[PBE] intermetallic Ag2CuSn [I-4m2, tetragonal] (remark: doubtful): average Fermi velocity = 9.201 10⁵ m/s
[r2SCAN] cubic ReO3 [Pm-3m, cubic], -1% (111) biaxial strain: average Fermi velocity = 9.002 10⁵ m/s, Drude plasma energy ħω_p averaged over directions = 5.920 eV, basal-plane Drude plasma energy ħω_p = 5.893 eV, intraband plasma energy for polarisation parallel to the c axis = 5.974 eV, ⟨ρλ⟩ (orientational average) = 12.79 10⁻¹⁶ Ω m², in-plane ρ0 × λ (⊥ c) = 12.85 10⁻¹⁶ Ω m²; vs measured: ReO3 (Pm-3m): plasma energy = 5.5 eV (by Drude analysis of optical data, on a bulk sample); unstrained ReO3 (Pm-3m): plasma energy = 5.5 eV
[LDA] intermetallic AgAl [P-3m1, trigonal]: average Fermi velocity = 8.630 10⁵ m/s
[r2SCAN] intermetallic TiAl [I4_1/amd, tetragonal]: average Fermi velocity = 3.228 10⁵ m/s
[LDA (VWN)] Sn2PbSi [Pmm2], +1.5% biaxial strain in the (001) plane, other dimensions held: average Fermi velocity = 5.497 10⁵ m/s
[WC] TiAu2Al [Fm-3m], on the lattice of ScAu2Al (remark: doubtful): average Fermi velocity = 4.017 10⁵ m/s
[PBE] PtSnO2 (platinum tin oxide) [R-3m, rhombohedral], constrained to the PtCoO2 lattice (remark: doubtful): average Fermi velocity = 5.291 10⁵ m/s
[PBEsol] AuCu3-type In3Y, constrained to the YSn3 lattice: average Fermi velocity = 6.651 10⁵ m/s, G_Hill = 24.22 GPa, VRH Young's modulus = 62.35 GPa, elastic constant C11 = 79.96 GPa, elastic constant C12 = 33.33 GPa, elastic constant C44 = 24.84 GPa
[PBEsol] L11 CuPt [R-3m, rhombohedral], under uniaxial strain of +1.5% in the [0001] direction: average Fermi velocity = 7.656 10⁵ m/s, Drude plasma energy ħω_p averaged over directions = 7.138 eV, basal-plane Drude plasma energy ħω_p = 7.919 eV, intraband plasma energy for polarisation parallel to the c axis = 5.236 eV, ⟨ρλ⟩ (orientational average) = 7.987 10⁻¹⁶ Ω m², in-plane ρ0 × λ (⊥ c) = 6.684 10⁻¹⁶ Ω m²
[PBE] intermetallic Ru3Mo [Pm-3m, cubic] (remark: doubtful): average Fermi velocity = 4.915 10⁵ m/s
[PBE] CrB-type CaSi [Cmcm], at 2 GPa (remark: doubtful): average Fermi velocity = 3.471 10⁵ m/s
[PBEsol] TiP (titanium phosphide) [P6_3/mmc, hexagonal] (remark: doubtful): average Fermi velocity = 3.353 10⁵ m/s
[PBEsol] intermetallic ScPt [Pm-3m, cubic], constrained to the ScCu lattice (remark: doubtful): average Fermi velocity = 7.029 10⁵ m/s
[PBEsol] CaGe (calcium germanide) [Cmcm, orthorhombic] (remark: doubtful): average Fermi velocity = 3.823 10⁵ m/s
[PBEsol] B2 IrAl [Pm-3m]: average Fermi velocity = 4.593 10⁵ m/s, G_Hill = 99.13 GPa, VRH Young's modulus = 262.5 GPa, elastic constant C11 = 328.4 GPa, elastic constant C12 = 208.7 GPa, elastic constant C44 = 139.0 GPa
[r2SCAN] L12 Cu3Pd (remark: doubtful): average Fermi velocity = 6.778 10⁵ m/s
[PBE] CsCl-type RuZr, +3% equibiaxial strain in (001), other strain components zero (remark: doubtful): average Fermi velocity = 5.256 10⁵ m/s
[PBE] intermetallic Mg2TlGa [F-43m, cubic] (remark: doubtful): average Fermi velocity = 9.587 10⁵ m/s
[LDA] HfAu2Al [Fm-3m] (remark: doubtful): average Fermi velocity = 7.974 10⁵ m/s
[PBE] B2 CuPd, -1.2% (001) biaxial strain: average Fermi velocity = 3.697 10⁵ m/s, Drude plasma energy ħω_p averaged over directions = 5.686 eV, basal-plane Drude plasma energy ħω_p = 5.723 eV, intraband plasma energy for polarisation parallel to the c axis = 5.612 eV, ⟨ρλ⟩ (orientational average) = 9.568 10⁻¹⁶ Ω m², in-plane ρ0 × λ (⊥ c) = 9.545 10⁻¹⁶ Ω m²
[PBE] beta-ZrSi [Cmcm] (remark: doubtful): average Fermi velocity = 4.902 10⁵ m/s
[AM05] ZrS (zirconium sulfide) [P4/nmm, tetragonal] (remark: doubtful): average Fermi velocity = 5.004 10⁵ m/s
[r2SCAN] CsCl-type OsZr (remark: doubtful): average Fermi velocity = 7.405 10⁵ m/s
[PBE] intermetallic LaPb3 [Pm-3m, cubic], at 4 GPa (remark: doubtful): average Fermi velocity = 5.280 10⁵ m/s